V$_4$MgCu$_3$O$_{14}$ (P1) by r2SCAN+U+rVV10 => shear modulus 30 GPa, Young's modulus 79 GPa
Rh$_8$MgCa$_3$ (R3m) by r²SCAN => field gradient Vzz (Mg) -0.07 ×10²¹ V/m², field gradient's asymmetry (Mg) 0.00, quadrupole coupling size (Mg) 0.356 MHz, highest NQR line (Mg) 0.107 MHz
Y3TiSn2N2 (P3m1) by r²SCAN => density 6.332 g/cm³, mean distance to the nearest neighbour 2.525 Å, lattice constant a 3.430 Å, lattice constant c 14.93 Å, mean distance from the Y site to its 3 nearest neighbours 2.394 Å
Na$_2$HTeSO$_5$F$_3$ (P2$_1$/c) by r²SCAN => mean Bader basin volume (Na) 8.8 Å³, mean Bader basin volume (H) 1.4 Å³, mean Bader basin volume (Te) 15.6 Å³, mean Bader basin volume (S) 3.5 Å³, mean Bader basin volume (O) 16.1 Å³, mean Bader basin volume (F) 14.9 Å³
YAgTe2 (C2) by r2SCAN+rVV10 => nearest neighbours (Ag–Te) 2.82 Å, nearest neighbours (Y–Te) 3.03 Å
Cr3SeI7 (P3m1) by r2SCAN+U+rVV10 => nearest neighbours (Cr–Se) 2.52 Å, nearest neighbours (Cr–I) 2.73 Å
glassy Ta$_{0.65}$Zr$_{0.29}$La$_{0.06}$O$_{2.29}$ by r2SCAN with HSE06's shift (remark: a learned potential made the glass) => calculated Tauc gap 4.746 eV, refractive index at 633 nm 2.120
Zn$_5$AuTi$_4$ (C2/m) by r²SCAN => nearest neighbours (Ti–Zn) 2.75 Å, nearest neighbours (Au–Zn) 2.78 Å, nearest neighbours (Zn–Zn) 2.79 Å
Al$_4$CuNi$_2$Pt (Pmmm), point defect Cu$_{Al}^{0}$, 32-atom supercell by HSE => density of states within about 0.4 eV of the Fermi level 0.271 states/eV per atom
NaCuF4 (Cmc21) by r²SCAN => hole mass (along c) 3.8 m_e, hole mass (along b) 48 m_e
ordered Ga$_{0.5}$Al$_{0.5}$O (R-3m) by r²SCAN => field gradient Vzz (Ga) 2.06 ×10²¹ V/m², field gradient's asymmetry (Ga) 0.00, quadrupole coupling size (Ga) 8.50 MHz, highest NQR line (Ga) 4.25 MHz, field gradient's asymmetry (Al) 0.00
RhI3 (R-3) by r2SCAN with spin–orbit coupling => valence spin splitting 0.00 meV, valence spin splitting coefficient α 0.00 eV Å, conduction spin splitting 0.00 meV, conduction spin splitting coefficient α 0.00 eV Å
GeSe2 (I-42d) by HSE => calculated widest gap near the Fermi level 2.577 eV, calculated gap between filled and empty levels 2.577 eV [observed: GeSe2 (amorphous): optical gap 2.2 eV (optical absorption)]
C$_6$N$_6$O$_3$ (P6$_3$/m) by MACE-MPA-0+D3(BJ) (machine-learned potential) => lowest optical phonon at the zone centre (negative if imaginary) 50.29 cm⁻¹
ZrIn$_3$F$_7$ (P1) by r2SCAN+rVV10 => energy above hull 60 meV/atom, cohesive energy 4.66 eV/atom, density 4.90 g/cm³
PdKCs$_2$F$_6$ (I4/mmm) by r²SCAN => mean electron effective mass 36.00 electron masses
AuO (C2/c), for T = 300 K by r²SCAN => lattice thermal conductivity (a) 18 W/(m K), lattice thermal conductivity (b) 7.0 W/(m K), lattice thermal conductivity (c) 21 W/(m K)
CuIrTi (Cmcm) by GGA-PBEsol => lowest optical phonon at the zone centre (negative if imaginary) 47.75 cm⁻¹
Co$_5$Sr$_6$O$_{15}$ (C2), for T = 300 K by r2SCAN+U => median free path (heat carriers) 5.7 nm, median speed (heat carriers) 2.9 km/s, median lifetime (heat carriers) 2.9 ps
alpha-TeO$_2$ (P4$_1$2$_1$2) by HSE06+D3 => calculated least direct gap 4.31 eV, calculated band gap with spin-orbit coupling 4.15 eV, density 6.17 g/cm³, energy above competing phases -65 meV/atom [observed: smallest direct gap 3.79 eV (alpha-TeO2 (paratellurite), powder, diffuse reflectance spectroscopy), optical gap 3.75 eV (α), density 5.9 g/cm³]
Ga$_2$SrSi$_2$O$_8$ feldspar, point defect P$_{Si}$, 8f site at (0.08, 0.14, 0.51), most favorable growth conditions for the defect by r2SCAN with HSE06 band edges => formation energy with Fermi level in mid gap -0.26 eV
BaFe2As2 (I4/mmm) by r²SCAN => shear modulus 36.2 GPa, Young's modulus 90.4 GPa, Poisson ratio 0.25, density 6.15 g/cm³, hydrostatic bulk modulus 60.0 GPa, universal anisotropy index 0.22 [observed: bulk modulus 65.7 GPa (tetragonal ThCr2Si2-type, 300 K, high-pressure synchrotron powder XRD)]
TiLiCs$_2$Sb$_2$ (Ibam) by r2SCAN+rVV10 => mean electron effective mass 1.20 electron masses
GaCu$_2$SrF$_8$ (P-1) by r²SCAN => magnetisation 0.073 T, spin polarisation at Fermi level -100 %
BiCaBaSbO$_6$ (R3) by PBEsol+D3(BJ) (remark: doubtful) => hole mass (harmonic mean over directions) 1.407 m_e
tetragonal Ni$_3$P(110)/hexagonal BN(0001) by r2SCAN+rVV10 with HSE06 band edges (remark: this method failed a lab check: a barrier's change between two metals on one substrate) => electron barrier 2.98 eV, hole barrier 2.53 eV
Ti3V3MoW2Co3 (Imm2) by r²SCAN => mean distance from W to its 8 nearest neighbours 2.606 Å
CsRb2HgH5 (I4/mcm) by r²SCAN => energy above hull 0.0 meV/atom, cohesive energy 1.81 eV/atom, density 4.20 g/cm³, formation energy with spin-orbit coupling -0.232 eV/atom
GaIn$_2$Ti$_3$ (Cmmm) by r²SCAN => log moment slope with log volume 5.94, hydrostatic bulk modulus 100 GPa
MnPb$_2$KBr$_8$ (P2/m) by r2SCAN+U+rVV10 => nearest neighbours (Mn–Br) 2.59 Å, nearest neighbours (Pb–Br) 2.95 Å, nearest neighbours (K–Br) 3.12 Å
Ruddlesden–Popper Ru$_2$Sr$_3$O$_7$ (I4/mmm) by r²SCAN => mean Bader basin volume (Sr) 16.2 Å³, mean Bader basin volume (Ru) 10.1 Å³, mean Bader basin volume (O) 12.7 Å³
ordered ZnTe$_{0.5}$Se$_{0.5}$ (R3m) by HSE06+D3 => formation energy -0.65 eV per atom